Simulation summary

compound, space group, case, functional, result, experiment
Mg2Y3Au3In(010) surface, Amm2, film 6.5 angstroms in thickness, DFT (PBEsol), density of states within about 0.2 eV of the Fermi energy 0.985 states/eV per atom, -
CH5B9Br5Cs, P4/nmm, -, r2SCAN+rVV10, cell volume per atom 17.4 A^3/atom, "volume 17.73 Å³/atom (150 K, diffraction)"